Compound, Space group, Case, lab value, Functional, Cell volume per atom [A^3/atom]
VRbF6, "R-3, no. 148", -, -, r²SCAN+rVV10, 14.4
quartz (silica), "P3121, no. 152", -, volume 12.56 Å³/atom (diffraction), WC, 12.3
Ga2AlSb3, I-4m2, -, -, PET-OMAD-S (machine-learned potential), 28.7
YOBr, R-3m, -, -, r2SCAN meta-GGA, 21.5
Mn2PtO6, P42/mnm, -, -, r²SCAN+U, 9.8
δ-hafnium nitride, -, -, volume 11.53 Å³/atom (diffraction), r2SCAN meta-GGA, 11.6
TaTiC, "P3m1, no. 156", -, -, r2SCAN meta-GGA, 13.4
Mn2LiCsSb2, "I4mm, no. 107", -, -, r²SCAN+rVV10, 27.8
mercury sulfide (HgS), "P63mc, no. 186", at 12 GPa, HgS (F-43m) at ambient pressure: volume 25.05 Å³/atom (diffraction), Stillinger-Weber (force field), 21.8
Al4Cu, "I4/mmm, no. 139", -, -, r2SCAN meta-GGA, 14.8
RbPt2Se3, R-3m, -, -, r²SCAN+rVV10, 26.2
NiZr2, "I4/mcm, no. 140", -, volume 18.47 Å³/atom (diffraction), MACE-MPA-0 (machine-learned potential), 18.7